Within r²SCAN, hexagonal Fe2Gd2I [P63/mmc] is found to have an interband ε2 (3 eV) of 12 and an interband ε2 (5 eV) of 6.7.

Within r2SCAN+rVV10, tetragonal Bi2InLa [P4/mmm] is found to have an interband ε2 (3 eV) of 14 and an interband ε2 (5 eV) of 6.6.

Within r²SCAN, hexagonal AgPd [P-6m2] is found to have a formation energy of -0.07 eV per atom.

monoclinic Ga2Ge2O7 [C2/m] was studied in GGA-PBEsol, where its volume equals 11.4 Å³ per atom.

Titanium replacing vanadium (Ti_V) in orthorhombic V2O5 [Pnma] (4c position, (x, y, z) = (0.07, 0.25, 0.11)) was studied in HSE, where its transition level above valence band (+3/+2) equals 0.96 eV and its transition level below conduction band (+3/+2) equals 2.60 eV.

orthorhombic Pd2La2Ge [Immm] was studied in r²SCAN, where its mean Bader charge (La) equals 1.41 e, its mean Bader charge (Pd) equals -0.95 e and its mean Bader charge (Ge) equals -0.93 e.

ScTiCu4GaAl [P4/mmm] was studied in r²SCAN, where its electrons per atom (filled shells, Ga 4s) equals 1.3, its band centre from the Fermi level (filled shells, Ga 4s) equals -7.24 eV, its electrons per atom (filled shells, Ga 4p) equals 2.9, its band centre from the Fermi level (filled shells, Ga 4p) equals -3.25 eV, its electrons per atom (filled shells, Al 3p) equals 2.9 and its band centre from the Fermi level (filled shells, Al 3p) equals -3.53 eV.

Within r²SCAN, tetragonal ScKRb2F6 is found to have a field gradient Vzz (Rb) of -3.92 ×10²¹ V/m², a field gradient's asymmetry (Rb) of 0.00, a quadrupole coupling size (Rb) of 12.6 MHz, a highest NQR line (Rb) of 6.32 MHz, a field gradient Vzz (K) of 0.142 ×10²¹ V/m² and a field gradient's asymmetry (K) of 0.00.

Within HSE, lanthanum replacing hafnium neighboring lutetium replacing hafnium (La_Hf–Lu_Hf) in m-HfO2 (remark: the host may rearrange around La_Hf–Lu_Hf(+2); the host may rearrange around La_Hf(+2)) is found to have a binding energy (positive if they attract) (Fermi level at the host's own trapped hole's level) of 1.07 eV.

orthorhombic HfB [Cmcm] was studied in r²SCAN, where its field gradient Vzz (Hf) equals -11.6 ×10²¹ V/m², its field gradient's asymmetry (Hf) equals 0.07, its quadrupole coupling size (Hf) equals 945 MHz, its highest NQR line (Hf) equals 202 MHz, its field gradient Vzz (B) equals -0.35 ×10²¹ V/m² and its field gradient's asymmetry (B) equals 0.40.

cubic Ga27As26N [F-43m] was studied in r²SCAN, where its electron effective mass equals 0.06 electron masses.

Within r2SCAN+rVV10, a-(In2O3)0.449(HfO2)0.435(SnO2)0.116 (remark: a learned potential made the glass; this method failed its lab check; its conductivities tend to be low) is found to have a Allen-Feldman thermal conductivity at 300 K of 0.826 W/(m K) and a thermal diffusivity at 300 K of 0.333 mm²/s.

Within r²SCAN, tetragonal SnGa2Ag9 [P4/mmm] is found to have a shear modulus of 22.8 GPa, a Young's modulus of 63.2 GPa, a Poisson ratio of 0.39, a density of 9.67 g/cm³, a hydrostatic bulk modulus of 93.9 GPa and a universal anisotropy index of 1.6.

Within HSE06 with spin–orbit coupling, Al0.125Ga0.875As0.5625Sb0.4375/In0.25Al0.75As on InP(001) is found to have an electron barrier from the first layer into the second of 0.260 eV, a hole barrier from the first layer into the second of 0.650 eV, a computed first layer's gap of 0.843 eV and a computed second layer's gap of 1.75 eV.

Within r²SCAN, gallosilicate sodalite Ga3Na4Si3O12Cl (remark: without LO-TO splitting) is found to have a highest zone-center phonon of 1050 cm⁻¹.

Within r2SCAN with HSE06 band edges, zirconium replacing lanthanum (Zr_La) in orthorhombic LuLaO3 is found to have a transition level above valence band (+1/0) of 4.79 eV, a transition level below conduction band (+1/0) of 1.58 eV, a transition level above valence band (-2/-3) of 5.59 eV and a transition level below conduction band (-2/-3) of 0.77 eV.

trigonal Zn4B2S6O25 [P-3] was studied in r²SCAN, where its volume equals 11.2 Å³ per atom.

Experimentally, HfGeO4 (I41/a) has a bulk modulus of 242 GPa (high-pressure angle-dispersive powder X-ray diffraction). scheelite-type HfGeO4 was studied in r²SCAN, where its bulk modulus equals 238 GPa.

Within r²SCAN, copper dissolved at low concentration in orthorhombic Co2N [Pnnm] (remark: it replaces Co; with a chemical potential of 0.0 eV for the replaced atom) is found to have a heat of solution from its element of 0.52 eV.

monoclinic Zn2CuCa8 [Cm] was studied in r²SCAN, where its electrons outside the atoms per formula unit equals 0.26.

Within r²SCAN, hexagonal Sr7H12Br2 [P-6] is found to have a shear modulus of 28.1 GPa, a Young's modulus of 68.0 GPa, a Poisson ratio of 0.21, a density of 3.73 g/cm³, a hydrostatic bulk modulus of 39.0 GPa and a universal anisotropy index of 0.03.

Mg3NpN4 [I4/mmm] was studied in r²SCAN, where its formation energy equals -1.25 eV per atom.

trigonal ordered Cs1.5Rb0.5CdBr4 [P-3m1] was studied in r2SCAN+rVV10, where its volume equals 41.6 Å³ per atom.

rhombohedral Cu2PtLa [R3m] was studied in r²SCAN, where its lowest optical phonon at the zone centre (negative if imaginary) equals 73.79 cm⁻¹.